Computed values

Task: estimate the r2SCAN result for Al2CuPd (Fm-3m).
Answer: net magnetic moment μ 0.0 μB per atom

Q: What does r2SCAN give for AuIn4Li (I4/mcm)?
A: The average volume per atom is 22 A^3/atom.

Q: What does HSE06 give for zinc-blende ZnS?
A: The calculated Eg^dir is 3.38 eV.
Experiment gives ZnS (F-43m) a band gap of 3.6 eV (sphalerite, at Γ).

Task: estimate the HSE06 result for CaMg3Se4 (P3m1).
Answer: calculated Eg^dir 1.78 eV

Q: What does PBEsol against the same mixture give for BaMo3N2O3 (P-4m2) (compare: mixture)?
A: The energy above the competing phase assemblage at the GGA-PBEsol level is 48 meV/atom.

Q: What does r2SCAN give for Ge2O9Sr2Te (I222)?
A: The ε_inf is 3.42, the wavenumber of the lowest optical phonon at the Γ point is 85 cm^-1, the highest optical phonon frequency for q → 0 including the nonanalytic term is 756 cm^-1 and the mean infrared-active phonon frequency is 209 cm^-1.

Task: estimate the r2SCAN+rVV10 result for LiO2Rh (Fd-3m).
Answer: crystal density 6.26 g cm⁻³, formation energy with respect to competing phases 9 meV/atom and atomization energy per atom 4.73 eV per atom

Task: estimate the non-SCC DFTB (tight binding) result for zinc-blende boron nitride.
Answer: hole effective mass (harmonic mean over directions) 0.637 mₑ

Task: estimate the PBEsol result for AsMo2N (P-6m2) (remark: without LO-TO splitting).
Answer: top zone-centre optical mode 454 cm^-1

Q: What does PBE give for InScN2 (P3m1)?
A: The average volume per atom is 15 A^3/atom.

Q: What does HSE06 give for defect chalcopyrite HgIn2Te4 (I-4)?
A: The calculated Eg^dir is 1.30 eV.
Experiment gives it a band gap of 0.86 eV (defect chalcopyrite, 298 K, structure assignment uncertain).

Q: What does r2SCAN+rVV10 give for B2EuF2O3 (P31m) (remark: the magnetic order is undecided)?
A: The net magnetic moment μ is 0.9 μB per atom.

Q: What does HSE06 give for Si2O3F2 (P213)?
A: The calculated Eg^dir is 8.30 eV.

Task: estimate the PBEsol result for a sheet of SnO.
Answer: calculated smallest direct gap 3.238 eV

Q: What does r2SCAN+rVV10 give for GeK2Se4Zn (I-4)?
A: The crystal density is 3.95 g cm⁻³, the formation energy with respect to competing phases is 15 meV/atom and the atomization energy per atom is 3.25 eV per atom.

Q: What does r2SCAN give for LuTaO4 (P21)?
A: The crystal density is 10.38 g cm⁻³, the formation energy with respect to competing phases is 59 meV/atom and the atomization energy per atom is 7.41 eV per atom.
Measurements on LuTaO4 (phase not stated) find a density of 9.75 g/cm³.

Q: What does PBE give for Ag2MgSr (Fm-3m)?
A: The crystal density is 5.46 g cm⁻³, the formation energy with respect to competing phases is 94 meV/atom, the atomization energy per atom is 2.24 eV per atom and the N(EF) is 0.47 per eV per atom.

Q: What does PBEsol give for Ge5N8Si (F-43m) (biaxially strained by -3% in the (001) plane, cell otherwise fixed)?
A: The calculated smallest direct gap is 1.785 eV.

Q: What does PBEsol give for CsCl-type AgSc?
A: The elastic stiffness constant C44 is 49.09 GPa, the VRH Poisson's ratio is 0.333, the isotropic aggregate VP is 4.592 km s⁻¹, the vt (polycrystal) is 2.298 km s⁻¹ and the Debye temperature (elastic) is 285.9 K.

Q: What does PBE give for LuGa3 (Pm-3m) (+4.5% uniaxial strain along [111]) (remark: without LO-TO splitting)?
A: The top zone-centre optical mode is 176 cm^-1.

Task: estimate the r2SCAN+rVV10 result for Cl6In2Zr (Fm-3m) (gap: HSE06, wavelength: 589, thickness: 500).
Answer: calculated Kane energy at the minimum direct band gap 0.00 eV

Q: What does LDA give for OPb2Te (R-3m) (remark: doubtful)?
A: The mean density of states in a window of roughly ±0.2 eV centred on EF is 0.033 states/eV per atom.

Q: What does rev-vdW-DF2 give for Br2F2Nb (Cmmm)?
A: The crystal density is 4.45 g cm⁻³.

Task: estimate the r2SCAN result for cotunnite-type barium hydride.
Answer: average volume per atom 18 A^3/atom
Experiment gives it a volume of 18.54 Å³/atom (diffraction).

Task: estimate the PBE0 result for AlNbO4 (Pbcn) (+2.4% biaxial strain in the (001) plane, other dimensions held).
Answer: calculated smallest direct gap 4.996 eV

Task: estimate the r2SCAN result for Bi4GdTi3 (Fmmm).
Answer: net magnetic moment μ 0.9 μB per atom

Task: estimate the PBE result for silver aluminum disulfide (AgAlS2) (P3m1) (under uniaxial strain of -0.75% in the [0001] direction).
Answer: ΔE vs. the undeformed cell 0.494 meV/atom and uniaxial stress (tension positive) -1.092 GPa

Q: What does PBE give for NiPdPt2Si4 (Pm)?
A: The mean density of states in a window of roughly ±0.2 eV centred on EF is 0.298 states/eV per atom.

Q: What does r2SCAN+rVV10 give for Cd3Hg5Zr (I4mm)?
A: The crystal density is 12.26 g cm⁻³, the formation energy with respect to competing phases is 41 meV/atom, the atomization energy per atom is 1.57 eV per atom and the N(EF) is 0.39 per eV per atom.

Task: estimate the r2SCAN result for P16Th9Y6 (R-3m).
Answer: wavenumber of the lowest optical phonon at the Γ point 66 cm^-1 and frequency of the highest optical mode at q = 0 neglecting LO–TO splitting 319 cm^-1

Task: estimate the LDA result for H_i[0] in hexagonal rhenium diboride (24-site supercell, μ_Re at the Re-rich limit) (remark: doubtful: it includes the strain energy of another functional's geometry).
Answer: formation enthalpy 0.6 eV

Q: What does PBE+D3(BJ) give for Li8O3Se (Pm-3m)?
A: The hole effective mass (harmonic mean over directions) is 0.918 mₑ.